Simulation summary

zinc aluminum selenide (space group #121) was studied in sX-LDA, where its calculated E_g^dir equals 2.679 eV. Measurements on ZnAl2Se4 (I-4) find a band gap of 3.52 eV (13 K, optical energy gap).
Electrons in spinel ZnGa2O4 (space group Fd-3m) was studied in r2SCAN with spin–orbit coupling, where its largest ratio of power factor to scattering time at 300 K equals 2.1 ×10¹⁰ W/(m K² s), its largest ratio of power factor to scattering time at 600 K equals 5.9 ×10¹⁰ W/(m K² s) and its largest ratio of power factor to scattering time at 900 K equals 11 ×10¹⁰ W/(m K² s).
TaWMo4RuIr (space group #25) was studied in DFT-PBEsol, where its density of states N(E) averaged over approximately E_F ± 0.4 eV equals 1.010 states/eV per atom, its Hill-averaged shear modulus G_H equals 120.6 GPa, its isotropic Young's modulus in the Voigt–Reuss–Hill (VRH) scheme equals 318.4 GPa, its maximum zone-centre phonon frequency ω_max of the modelled cell equals 276.2 1/cm, its energy of mixing ΔE_mix (reference states: W2Mo4RuIr and Ta2Mo4RuIr, both in space group Pmmm) equals -3.800 meV per atom and its Hill-averaged Poisson ratio equals 0.320.
Within DFT (r2SCAN), Ni8SbP2 (space group C2/m) is found to have a number of electrons in occupied 3d states per Ni atom of 8.9, an occupied Ni 3d band center relative to the Fermi level of -2.11 eV, a number of electrons in occupied 5s states per Sb atom of 1.6, an occupied Sb 5s band center relative to the Fermi level of -11.05 eV, a number of electrons in occupied 5p states per Sb atom of 3.7 and an occupied Sb 5p band center relative to the Fermi level of -5.02 eV.
Within DFT (r2SCAN), SrCa2Ga2Si2 (space group #71) is found to have a L* of 71, an a* coordinate in CIELAB color space of -1, a CIELAB yellow-blue coordinate b* of 0.00 and a C* of 2.
KBiCdCl6 (space group #163) was studied in r2SCAN+rVV10, where its hole effective mass in the ab plane equals 19 mₑ and its hole effective mass along the c axis equals 22 mₑ.
Within r2SCAN+rVV10 shifted to the HSE06 gap, Rb2RuBr2Cl4 (space group #139) is found to have a calculated absorption threshold measured from the band-gap energy of 0.25 eV, a photon energy at which the direct absorption coefficient reaches 10 μm⁻¹ of 1.88 eV and a theoretical maximum power conversion efficiency of a 0.5 μm thick solar cell from direct absorption of 15.0 %.
Within HSEsol, TaNb2MoS8 (space group #187) is found to have a density of states N(E) averaged over approximately E_F ± 0.4 eV of 0.429 states/eV per atom.
Within DFT (r2SCAN), Ti2CuZn5 (space group #139) is found to have a saturation magnetic polarisation J_s of 0.20 T and a spin polarisation at the Fermi level of 3 %.
Within r2SCAN+rVV10, the hexagonal MoTe2 (0001)/cubic CdTe (111)B interface is found to have an interface separation energy of 0.354 J m-2, a shortest film–substrate distance of 2.86 Å and an interfacial dipole of -0.514 eV.
BaAgF5 (space group #2) was studied in r2SCAN with spin–orbit coupling (remark: The undoped crystal's own electrons and holes change the coefficient by 10 μV/K or more up to 10¹⁸ per cm³ at 900 K, and the second set's often at heavier doping and lower temperature too. Those values hang on the gap, and on giving electrons and holes the same relaxation time. r2SCAN usually makes a gap too narrow. HSE06 gives these bands a gap of 2.98 eV), where its Seebeck coefficient S (undoped, DOS scattering, 900 K) equals 711 μV K⁻¹.
amorphous Sb45Te55 (at.%) was studied in r2SCAN+rVV10 (remark: a learned potential made the glass; its conductivities tend to be high), where its minimum thermal conductivity κ_min at 300 K from the Cahill model equals 0.23 W/m-K, its κ_min (Cahill-Pohl, high-T limit) equals 0.23 W/m-K, its P-wave velocity V_P equals 2.20 km/s and its transverse sound speed c_T equals 1.17 km/s.
HfZrZn2Ga (space group #38) was studied in DFT (r2SCAN), where its D(E_F) equals 0.40 per eV per atom.
sodium manganese trifluoride (space group #161) was studied in hybrid DFT (HSE06), where its calculated smallest valence-to-conduction band separation at the same k-point equals 5.16 eV.
Within DFT (r2SCAN), Ca2Zr7O16 (space group R-3) is found to have a thermal pressure slope ∂P_th/∂T along a at 300 K of 4.4 MPa/K, a b-axis thermal pressure coefficient at 300 K of 4.4 MPa/K and a thermal pressure coefficient along the c axis at 300 K of 4.4 MPa/K.
Within DFT (r2SCAN), Mg5Ni3 (space group #15) is found to have a width of the hyperbolic region of 0.00 eV and a mean interband ε″ (800–2500 nm) of 46.